At the r2SCAN, quasi-harmonic to first order, at constant pressure, with the electrons' part, if any level, AgCaSb [P6$_{3}$mc, #186] shows a heat capacity at constant pressure at 300 K by r2SCAN of 75.9 J/(mol K).
Experiment gives CsF (Fm-3m) at ambient pressure a Grüneisen parameter of 1.49 (expansion), a heat capacity of 51.1 J/(mol K) (298 K) and a standard entropy of 88.28 J/(mol K) (298 K). Experiment gives CsF (NaCl structure, Fm-3m) at ambient pressure a linear thermal expansion coefficient of 33.6 10⁻⁶/K (250 K). According to PBE, rock salt CsF [Fm$\bar{3}$m, #225] (at p = 1 GPa) has a mean linear thermal expansion coefficient at 300 K of 32.30 10⁻⁶/K, a mean Grüneisen parameter at 300 K of 1.699, a heat capacity at constant pressure at 300 K of 51.08 J/(mol K) and an entropy at 298.15 K of 93.36 J/(mol K).
At the a learned potential, harmonic, on a structure that the potential relaxed and DFT didn't level, SrCdAsH [P3m1] shows a ratio of the lowest phonon gap's upper edge to its lower (1 if there is no gap) by a learned potential of 1.2, a zero-point energy by a learned potential of 58.5 meV per atom and a vibrational entropy at 298 K by a learned potential of 128.0 J/(mol K).
According to PBEsol, CoNiSi4 [P4/mmm] has a mean linear thermal expansion coefficient at 300 K of 8.307 10⁻⁶/K, a mean Grüneisen parameter at 300 K of 1.657, a heat capacity at constant pressure at 300 K of 127.68 J/(mol K) and an entropy at 298.15 K of 117.30 J/(mol K).
At the a learned potential, harmonic, at constant volume, on a structure that the potential relaxed and DFT didn't level, In$_{3}$TlAu$_{3}$La [Pmm2, #25] (element: La) shows a harmonic heat capacity at 298 K by a learned potential of 195.2 J/(mol K).
According to PBEsol, MgLi2In [Fm-3m] has a lowest optical phonon at the zone centre (negative if imaginary) of 146.8 cm⁻¹, a mean linear thermal expansion coefficient at 300 K of 31.18 10⁻⁶/K, a mean Grüneisen parameter at 300 K of 1.516, a heat capacity at constant pressure at 300 K of 93.72 J/(mol K) and an entropy at 298.15 K of 119.40 J/(mol K).
According to PBEsol, quasi-harmonic to first order, at constant pressure, NdZn [Pm-3m] has a heat capacity at constant pressure at 300 K by PBEsol of 51.2 J/(mol K).
As measured, TlI (Cmcm) has a linear thermal expansion coefficient of 45 10⁻⁶/K (300 K), a heat capacity of 52.51 J/(mol K) (298 K) and a standard entropy of 127.6 J/(mol K) (298 K). According to PBEsol, TlI [Fm$\bar{3}$m, #225] has a mean linear thermal expansion coefficient at 300 K of 35.43 10⁻⁶/K, a heat capacity at constant pressure at 300 K of 52.68 J/(mol K) and an entropy at 298.15 K of 126.98 J/(mol K).
According to PET-OMAD-S (machine-learned potential), In$_{2}$PdLi [Fm$\bar{3}$m, #225] has a lowest optical phonon at the zone centre (negative if imaginary) of 122.4 cm⁻¹, a mean linear thermal expansion coefficient at 300 K of 20.25 10⁻⁶/K, a mean Grüneisen parameter at 300 K of 2.103, a heat capacity at constant pressure at 300 K of 97.44 J/(mol K) and an entropy at 298.15 K of 151.76 J/(mol K).
At the PET-OMAD-S (machine-learned potential) level, Al$_{2}$InP$_{2}$As [P3m1, #156] shows an entropy at 298.15 K of 166.38 J/(mol K).
According to PBEsol, ordered Mg$_{0.5}$Hg$_{0.5}$Se [R3m, #160] has a lowest optical phonon at the zone centre (negative if imaginary) of 31.51 cm⁻¹, a mean linear thermal expansion coefficient at 300 K of 3.361 10⁻⁶/K, a mean Grüneisen parameter at 300 K of 0.345, a heat capacity at constant pressure at 300 K of 47.38 J/(mol K) and an entropy at 298.15 K of 82.68 J/(mol K).
According to r2SCAN, quasi-harmonic to first order, at constant pressure, with the electrons' part, if any, Co$_{3}$ErSi$_{2}$ [Imma, #74] has a heat capacity at constant pressure at 300 K by r2SCAN of 133.2 J/(mol K).
Measurements on ScB2 (P6/mmm) find a linear thermal expansion coefficient of 7.1 10⁻⁶/K (293 to 873 K, average over directions). According to PET-OMAD-S (machine-learned potential), AlB2-type ScB$_{2}$ [P6/mmm, #191] has a mean linear thermal expansion coefficient at 300 K of 5.448 10⁻⁶/K, a mean Grüneisen parameter at 300 K of 1.038, a heat capacity at constant pressure at 300 K of 49.35 J/(mol K) and an entropy at 298.15 K of 34.32 J/(mol K).
At the PET-OMat, harmonic (on a structure that the potential relaxed and DFT didn't) level, tetragonal CrRbF$_{3}$ perovskite [I4/mcm, #140] (element: Cr) shows a ratio of the lowest phonon gap's upper edge to its lower (1 if there is no gap) by a learned potential of 1, a zero-point energy by a learned potential of 36.0 meV per atom, a vibrational entropy at 298 K by a learned potential of 167.0 J/(mol K), a harmonic heat capacity at 298 K by a learned potential of 113.5 J/(mol K), a mean frequency of Cr's vibrations by a learned potential of 228 cm⁻¹ and a root-mean-square displacement of Cr along one axis at 298 K by a learned potential of 0.095 Å.
At the a learned potential, quasi-harmonic to first order, at constant pressure, on a structure that the potential relaxed and DFT didn't level, Sc$_{3}$P [Pnma, #62] shows a heat capacity at constant pressure at 300 K by a learned potential of 92.4 J/(mol K).
At the PET-OMAD-S (machine-learned potential) level, Nowotny–Juza ZnLiP shows a lowest optical phonon at the zone centre (negative if imaginary) of 236.8 cm⁻¹, a mean linear thermal expansion coefficient at 300 K of 16.77 10⁻⁶/K, a mean Grüneisen parameter at 300 K of 1.452, a heat capacity at constant pressure at 300 K of 66.45 J/(mol K) and an entropy at 298.15 K of 73.74 J/(mol K).
Experiment gives BaO (Fm-3m) a linear thermal expansion coefficient of 17.8 10⁻⁶/K (B1, 293 to 1148 K), a Grüneisen parameter of 1.56, a heat capacity of 47.78 J/(mol K) and a standard entropy of 72.07 J/(mol K) (298 K). At the PET-OMAD-S (machine-learned potential) level, rock salt BaO shows a mean linear thermal expansion coefficient at 300 K of 17.85 10⁻⁶/K, a mean Grüneisen parameter at 300 K of 2.066, a heat capacity at constant pressure at 300 K of 48.74 J/(mol K) and an entropy at 298.15 K of 75.10 J/(mol K).
According to PBEsol, harmonic, NaCaNi4As4 [P4/mmm] (element: Ni) has a ratio of the lowest phonon gap's upper edge to its lower (1 if there is no gap) by PBEsol of 1, a zero-point energy by PBEsol of 30.9 meV per atom, a vibrational entropy at 298 K by PBEsol of 339 J/(mol K), a harmonic heat capacity at 298 K by PBEsol of 235 J/(mol K), a mean frequency of Ni's vibrations by PBEsol of 161 cm⁻¹ and a root-mean-square displacement of Ni along one axis at 298 K by PBEsol of 0.111 Å.
At the PBEsol level, CdHgTe2 [P3m1] shows a lowest optical phonon at the zone centre (negative if imaginary) of 21.48 cm⁻¹, a thermal expansion coefficient across the c axis at 300 K of 4.401 10⁻⁶/K, a thermal expansion coefficient along the c axis at 300 K of 5.711 10⁻⁶/K, a mean Grüneisen parameter at 300 K of 0.509, a heat capacity at constant pressure at 300 K of 97.92 J/(mol K) and an entropy at 298.15 K of 202.68 J/(mol K).
At the PBEsol, quasi-harmonic to first order, at constant pressure, with the electrons' part, if any level, BaSmCu2O5 [P4/mmm] shows a heat capacity at constant pressure at 300 K by PBEsol of 199.8 J/(mol K).
In the lab, HgO (Pnma) shows a standard entropy of 73.2 J/(mol K) (298.15 K, yellow form). In the lab, HgO (red orthorhombic, Pnma) shows a heat capacity of 44.06 J/(mol K) (single crystal, 298 K). At the PBEsol, harmonic level, HgO [C2/c] shows a ratio of the lowest phonon gap's upper edge to its lower (1 if there is no gap) by PBEsol of 1.36, a zero-point energy by PBEsol of 42.7 meV per atom, a vibrational entropy at 298 K by PBEsol of 73.4 J/(mol K) and a harmonic heat capacity at 298 K by PBEsol of 42.8 J/(mol K).
In the lab, KBr (Fm-3m) shows a linear thermal expansion coefficient of 43 10⁻⁶/K (cubic, single crystal), a Grüneisen parameter of 1.5 (NaCl structure, from thermal data), a heat capacity of 52.3 J/(mol K) (298 K) and a standard entropy of 95.9 J/(mol K) (cubic, 298 K). According to LDA, rock salt KBr [Fm$\bar{3}$m, #225] has a mean linear thermal expansion coefficient at 300 K of 31.50 10⁻⁶/K, a mean Grüneisen parameter at 300 K of 1.543, a heat capacity at constant pressure at 300 K of 50.96 J/(mol K) and an entropy at 298.15 K of 91.16 J/(mol K).
According to PBEsol, harmonic, Rb2Mg2HF5 [P4/mmm] has a vibrational entropy at 298 K by PBEsol of 244 J/(mol K), a lowest phonon among the waves that double the cell (negative if imaginary) by PBEsol of 74 cm⁻¹, a highest phonon at Γ without the LO shift by PBEsol of 1088 cm⁻¹, a mean phonon frequency by PBEsol of 298 cm⁻¹, a zero-point energy by PBEsol of 55.5 meV per atom and a ratio of the lowest phonon gap's upper edge to its lower (1 if there is no gap) by PBEsol of 1.09.
As measured, AlPd2Hf (cubic Heusler, Fm-3m) at ambient pressure has a linear thermal expansion coefficient of 14 10⁻⁶/K (293 to 723 K, high-temperature powder x-ray diffraction). According to PBEsol, L21 AlPd$_{2}$Hf (at p = 16 GPa) has a lowest optical phonon at the zone centre (negative if imaginary) of 108.7 cm⁻¹, a mean linear thermal expansion coefficient at 300 K of 7.016 10⁻⁶/K, a mean Grüneisen parameter at 300 K of 1.923, a heat capacity at constant pressure at 300 K of 96.56 J/(mol K) and an entropy at 298.15 K of 148.80 J/(mol K).